spinel Co3O4 | B3LYP | bulk modulus B: 217 GPa [measured: bulk modulus 190.5 GPa (polycrystal, 295 K, resonant ultrasound spectroscopy)]
SrSn2 in #166 | r2SCAN | bulk modulus B: 39 GPa
Ta3Mn4Ga in P4/mmm | r2SCAN | bulk modulus B: 176 GPa
Fe2AlSi in #123 | r2SCAN | bulk modulus B: 233 GPa
MoTe2O7 in #14 | r2SCAN | bulk modulus B: 29 GPa
SrLaAg2Ge2 in #164 | r2SCAN | bulk modulus B: 60 GPa
BaGe2F6 in #15 | r2SCAN | bulk modulus B: 26 GPa
Lu6Zn4CdSi in #65, constrained to the Sc6Zn4CdSi lattice | PBEsol | bulk modulus B: 119 GPa
V2Cu in #69 | MACE-MPA-0 (machine-learned potential) | bulk modulus B: 148 GPa
wurtzite BeTe | PET-OMAD-S (machine-learned potential) | bulk modulus B: 59 GPa [measured: BeTe (zinc blende (B3), F-43m): bulk modulus 66.8 GPa (powder, 300 K)]
ScHf4In5 in #123 | r2SCAN | bulk modulus B: 99 GPa
Zr3BBi in Cmcm | r2SCAN | bulk modulus B: 118 GPa